2H-MoTe2 (#194)
functional: r2SCANh
computed smallest direct band-gap energy Eg,dir: 1.49 eV
computed fundamental gap including spin–orbit effects: 1.35 eV
density: 7.27 g/cc
experimental value: smallest direct gap 1.06 eV (roughly, as the A exciton's energy, at an unstated temperature, by spectroscopic ellipsometry, on exfoliated multilayer flakes), band gap 1.0 eV (2H, indirect, bulk), density 7.7 g/cm³ (hexagonal, 298 K)

LiMgBO3 (#15)
functional: hybrid DFT (HSE06)
computed smallest direct band-gap energy Eg,dir: 6.85 eV

MgCo2O4 (Fd-3m)
functional: hybrid DFT (HSE06)
computed smallest direct band-gap energy Eg,dir: 4.17 eV

La5Re2O12 (#12)
functional: hybrid DFT (HSE06)
computed smallest direct band-gap energy Eg,dir: 1.24 eV